Simulation summary

Calculations on CsCl-type zirconium cobalt with r2SCAN meta-GGA yield a bulk modulus of 133 GPa. Measurements on it find a bulk modulus of 140 GPa (polycrystal, 296 K, ultrasonic).
With r2SCAN meta-GGA, we obtain for IrLaSn in P-62m, #189 a bulk modulus of 112 GPa.
With r2SCAN meta-GGA, we obtain for AlNOZn in Pmc21, #26 a bulk modulus of 162 GPa.
With r2SCAN meta-GGA, we obtain for In3N2Y9 in P-3m1, #164 a bulk modulus of 72 GPa.
With r2SCAN meta-GGA, we obtain for Ga2Sb2Sc5 in Cmce, #64 a bulk modulus of 77 GPa.
With HSE06+D3(BJ), we obtain for Al3Ga5Se7Te in P3m1, #156 a bulk modulus of 36 GPa.
With PET-OMat-S (machine-learned potential), we obtain for CsMg3ZnSbAs2 in Pmm2 a bulk modulus of 25 GPa.
With DFT-LDA, we obtain for InN4Sc2Y in Cmmm, #65 a bulk modulus of 205 GPa.
Calculations on Al2CuSe4 in P-42m, #111 with PET-OMAD-S (machine-learned potential) yield a bulk modulus of 45 GPa.
With GGA-PBEsol, we obtain for Nb6Ta in I4/mmm, #139 a bulk modulus of 186 GPa.
With r2SCAN meta-GGA, we obtain for Rh2TaV in P4/mmm, #123 a bulk modulus of 234 GPa.
With r2SCAN meta-GGA, we obtain for IrMnTiZr in F-43m, #216 a bulk modulus of 202 GPa.
With r2SCAN+D4, we obtain for SeTeTi in P21/m, #11 a bulk modulus of 26 GPa.
With r2SCAN meta-GGA, we obtain for Al3MgZr2 in R-3m, #166 a bulk modulus of 106 GPa.
Calculations on Fe3Ni5 in R-3m, #166 with MEAM (force field) yield a bulk modulus of 182 GPa.
Calculations on FeGa in Pnma, #62 with r2SCAN meta-GGA yield a bulk modulus of 123 GPa.
With MACE-MPA-0 (machine-learned potential), we obtain for CNNbTa in Imm2, #44 a bulk modulus of 341 GPa.
With r2SCAN+U+rVV10, we obtain for nickel dioxide (NiO2) in P63mc, #186 a bulk modulus of 86 GPa.
Calculations on Sr2BiFeO6 in P21/m with r2SCAN+U yield a bulk modulus of 142 GPa.
With GGA-PBEsol, we obtain for Sc3Ag2Hg in P4/mmm a bulk modulus of 91 GPa.
With r2SCAN+rVV10, we obtain for Ag2BeSe4Si in I-4, #82 a bulk modulus of 64 GPa.
With r2SCAN meta-GGA, we obtain for HfLaRh in P4/nmm, #129 a bulk modulus of 91 GPa.
Calculations on Y3Ag3TiSe8 in R-3m with r2SCAN+rVV10 yield a bulk modulus of 59 GPa.
With r2SCAN meta-GGA, we obtain for KLaSe2 in R-3m a bulk modulus of 35 GPa.